Calculated properties

tetragonal Ca2YPt2 in P4/mbm by DFT-r2SCAN (remark: metallic, and in good metals electrons carry most of the heat) → Pugh's ratio B/G 2.45, longitudinal sound velocity v_L 3.76 km/s, transverse elastic wave velocity v_t 1.93 km/s, Debye sound velocity v_D 2.16 km/s, θ_Debye 222 K, κ_L,min 0.51 W/(m K)
monoclinic BiP in P21/m, at 0.5 GPa by DFT-PBEsol → atomic volume 24 Å³/atom
monoclinic Fe8Co2Ga in C2/m by DFT-r2SCAN → G-modulus 88 GPa, Young's modulus of elasticity 225 GPa
triclinic Ag4Hg2Si2Te5Se3 in P1 by DFT-PBEsol → density ρ 6.495 g cm⁻³, average nearest-neighbour interatomic distance 2.497 angstrom, unit cell dimension a 7.160 angstrom, lattice constant b 7.355 angstrom, c 8.564 angstrom, average distance from Te to its 4 nearest neighbors 2.707 angstrom
monoclinic Rb3PaU2S6 in C2/m by r2SCAN+rVV10 → intraband plasma frequency 1.04 eV, Fermi velocity v_F (rms) 1.52 ×10⁵ m/s, product of resistivity and mean free path 81.7 ×10⁻¹⁶ Ω m², ħω_p,min 0.13 eV, maximum Drude plasma frequency 1.27 eV, product of resistivity and electron mean free path along the most favourable axis 54.9 ×10⁻¹⁶ Ω m²
tetragonal LiAcOBr2 in P4/nmm by DFT-r2SCAN → hole effective mass m_h* in the (001) plane 2.4 m0, m_h* (∥ c) 4.8 m0
hexagonal Ta5MoN6 in P-62m by DFT-PBEsol (remark: without LO-TO splitting) → highest Γ-point phonon frequency 611 1/cm
wurtzite InSb, -3% biaxial strain in the (0001) plane by DFT-PBEsol (remark: without LO-TO splitting) → highest Γ-point phonon frequency 186 1/cm [experiment: unstrained InSb (zinc blende, F-43m): highest zone-centre phonon 180 cm⁻¹ (Raman spectroscopy)]